{"formula": "Ca2RhNiZn", "sg": "Imm2", "case": "at 3 GPa", "xc": "PET-OMat-S (machine-learned potential)", "remark": "without LO-TO splitting", "ω_max(Γ) [1/cm]": 227}
{"formula": "CuFeO6Pb2Sr2", "sg": "Pnc2", "xc": "r2SCAN + SOC", "magnetic anisotropy constant K [MJ/m³]": 0.29, "magneto-crystalline anisotropy energy E_MCA [meV per magnetic atom]": 0.34}
{"formula": "C4Hf18N17Sr", "sg": "C2/m", "xc": "r²SCAN", "G [GPa]": 96, "Young's modulus [GPa]": 242}
{"formula": "In7AlP8", "sg": "F-43m", "case": "(100) surface, ending in half a plane of In over 4 P, from the bulk band edges", "xc": "HSE", "conduction band minimum below the vacuum level [eV]": 3.4}
{"formula": "Na4CaSb2", "sg": "R-3m", "xc": "GGA-PBEsol", "computed smallest valence-to-conduction band gap at the same k-point [eV]": 0.759}
{"formula": "CdCu2S3SiTe", "sg": "Cm", "xc": "r²SCAN", "vibrational free energy at 50 K [meV per atom]": 36, "vibrational free energy at 100 K [meV per atom]": 32, "vibrational free energy at 200 K [meV per atom]": 12, "vibrational free energy at 298 K [meV per atom]": -17, "vibrational free energy at 600 K [meV per atom]": -150, "vibrational free energy at 1000 K [meV per atom]": -384}
{"formula": "RhSnZr6", "sg": "Pm-3", "xc": "r²SCAN", "V/N [Å³ per atom]": 21}
{"formula": "CdHgSSe", "sg": "P3m1", "xc": "r²SCAN", "calculated density [g/cc]": 6.389, "mean distance to the closest neighbouring atom [angstrom]": 2.596, "unit cell dimension a [angstrom]": 4.272, "length of lattice vector c [angstrom]": 13.94, "mean bond length between the Cd site and its 4 nearest neighbours [angstrom]": 2.630}
{"formula": "PuZn2", "sg": "Fd-3m", "experiment": "volume = 19.47 Å³/atom (diffraction)", "xc": "r²SCAN", "V/N [Å³ per atom]": 19}
{"formula": "Al2As3In2N", "sg": "P-4m2", "xc": "r²SCAN", "ΔEf [eV/atom]": -0.3}
{"formula": "BaTe2F10", "sg": "C2/c", "xc": "r2SCAN+rVV10", "principal EFG component Vzz at the Ba site [×10²¹ V/m²]": 6.27, "electric field gradient asymmetry η at the barium nucleus": 0.64, "Ba quadrupolar coupling constant CQ (absolute value) [MHz]": 35.8, "highest NQR transition frequency for Ba [MHz]": 19.0, "principal EFG component Vzz at the Te site [×10²¹ V/m²]": -35.7, "electric field gradient asymmetry η at the tellurium nucleus": 0.02}
{"formula": "beryllium sulfide", "sg": "P42/mnm", "experiment": "BeS (zincblende, F-43m): formation enthalpy = -56 kcal/mol (298.15 K, solution calorimetry)", "xc": "r²SCAN", "ΔEf [eV/atom]": -1.2}
{"formula": "In2O6Zn3", "sg": "P21/m", "xc": "r²SCAN", "C11 [GPa]": 235, "C12 [GPa]": 149, "C13 [GPa]": 116, "C22 [GPa]": 238, "C23 [GPa]": 115, "C33 [GPa]": 142}
{"formula": "CaGe2S2", "sg": "R-3m", "xc": "r2SCAN+rVV10", "V/N [Å³ per atom]": 24}
{"formula": "O12RbSb3Zn4", "sg": "R3", "xc": "r²SCAN", "in-plane (ab) hole effective mass [m_e]": 6.4, "hole effective mass along [001] [m_e]": 17}
{"formula": "Ag2AlF6Pd", "sg": "P-1", "xc": "r²SCAN", "average electron effective mass [m_e]": 0.92}